At the r2SCAN+rVV10 with independent particles and HSE06's gap level, 2H delafossite AlCuO2 shows an electronic permittivity by independent particles of 4.63, a Abbe number of 14.5, a spread of the onset of absorption between polarisations of 0.10 eV and an absorption coefficient at 589 nm of 0.00 per μm. Measurements on AlCuO2 (R-3m) find an electronic permittivity of 3.6 (single crystal, along c, refractive index from interference fringes).

At the r2SCAN level, Nb2HTe4 (R3m) shows a density of 6.65 g/cm³, a cohesive energy of 4.01 eV/atom and a states at Fermi level of 0.10 per eV per atom.

According to r2SCAN, tetragonal AlAu2Lu2 (P4/mbm, #127) has a calculated band gap of 0.00 eV.

According to r2SCAN+U, tetragonal perovskite CrO3Sr has a volume of 11.1 Å³ per atom.